Simulation summary

PmTl$_6$In (P4/mmm)
functional: r²SCAN
density: 10.81 g/cm³
energy above competing phases: 75 meV/atom
states at Fermi level: 0.53 per eV per atom

cesium triiodide (Pnma)
functional: r²SCAN+rVV10
formation energy: -0.95 eV per atom
measured: formation enthalpy = -361.9 kJ/mol (298.15 K, National Bureau of Standards evaluation of measurements)

MgAl$_2$GeO$_6$ (R3)
functional: HSE06
calculated least direct gap: 6.45 eV

CaScNi$_3$Si$_4$ (Amm2)
functional: r²SCAN
formation energy: -0.70 eV per atom